Simulation summary

According to r²SCAN+rVV10, BaRhSi in P4/nmm has an E_form of -0.84 eV per atom.
At the r2SCAN level, ZrTaSi4 in F222 shows an E_form of -0.47 eV per atom.
According to PBEsol, tetragonal Ni8Sn in I4/mmm has an E_form of -0.06 eV per atom.
According to r2SCAN, cubic Ga7Sn in Fm-3m has an E_form of 0.19 eV per atom.
According to r2SCAN, tetragonal Hf2FePtSb2 in I-42d has an E_form of -0.74 eV per atom.
According to r2SCAN, hexagonal SmNiIn in P-62m has an E_form of -0.53 eV per atom.
According to r2SCAN, orthorhombic AgSnGeS4 in Imma has an E_form of -0.29 eV per atom.
At the r2SCAN level, rhombohedral Au4SnP10 in R3m shows an E_form of -0.13 eV per atom.
At the r²SCAN+rVV10 level, hexagonal Sb2Si3O9 in P6_3/m shows an E_form of -2.49 eV per atom.
At the r2SCAN level, monoclinic Ba4AuGa in C2/c shows an E_form of -0.40 eV per atom.
At the r2SCAN level, trigonal CsAgTiF6 in P312 shows an E_form of -3.05 eV per atom.
According to MACE-MPA-0 (machine-learned potential), tetragonal Ti4Mg3 in I4/mmm has an E_form of 0.02 eV per atom.
At the r2SCAN level, trigonal Ru2Ir3B3 in P3m1 shows an E_form of -0.19 eV per atom.
At the r2SCAN level, Sr2Pd4Sb3P in P-4m2 shows an E_form of -0.80 eV per atom.
At the vdW-DF2 level, L21 Ru2MnGa shows an E_form of -0.16 eV per atom.
According to rVV10, a sheet of monoclinic ordered Sb2SSe0.5Te1.5 in Cm (1 layer thick) has an E_form of -0.11 eV per atom.
According to PBEsol, tetragonal ordered Ge0.5Sn0.5TiC in I-4m2 has an E_form of 0.41 eV per atom.
According to r2SCAN, NaVO2F2 in P21 has an E_form of -2.82 eV per atom.
According to RPA@r²SCAN, cubic VMn2 in Fd-3m has an E_form of -0.08 eV per atom.
At the r2SCAN level, orthorhombic Ca2Co2GeN in Immm shows an E_form of -0.57 eV per atom.
At the PET-MAD-S 1.6+D3(BJ) (machine-learned potential) level, rhombohedral RbAlBiH in R3m shows an E_form of -0.35 eV per atom.
According to vdW-DF-cx, A15 triniobium aluminide in Pm-3n has an E_form of -0.17 eV per atom. In experiments on it, the formation enthalpy is -77 kJ/mol, or -0.2 eV/atom (powder, 298 K, Knudsen effusion vapour pressure).
At the r2SCAN level, monoclinic ordered K2PtSTe0.5Se0.5 in Cm shows an E_form of -1.05 eV per atom.
According to r²SCAN+rVV10, rhombohedral La8P3Se4S in R-3m has an E_form of -2.19 eV per atom.
According to r2SCAN, orthorhombic La3Ga4Ge4 in Immm has an E_form of -0.60 eV per atom.
At the LDA level, TaNbW8Mo2 in P-1 (remark: doubtful: it includes the strain energy of another functional's geometry) shows an E_form of -0.06 eV per atom.
According to PET-OMat-S (machine-learned potential), tetragonal Pt2Al3 in I4/mmm has an E_form of -0.82 eV per atom. Measurements on Pt2Al3 (P-3m1) find a formation enthalpy of -475 kJ/mol (quoted from the de Boer and Pretorius compilations).
According to r2SCAN, rhombohedral ordered ZnIn0.5Al0.5 in R-3m has an E_form of 0.12 eV per atom.
According to r2SCAN, W3Ge in P4/nmm (no spin) has an E_form of 0.06 eV per atom.
According to r2SCAN, orthorhombic La2AuGa3 in Pmm2 has an E_form of -0.81 eV per atom.
At the PBEsol level, orthorhombic Ti2N (dititanium nitride) in Cmcm shows an E_form of -1.42 eV per atom. Measurements on Ti2N (P42/mnm) find a formation enthalpy of -397.4 kJ/mol (handbook value quoted as experimental).
According to r2SCAN, AlB2 in P6/mmm has an E_form of -0.05 eV per atom. As measured, it has a formation enthalpy of -16 kcal/mol (298 K).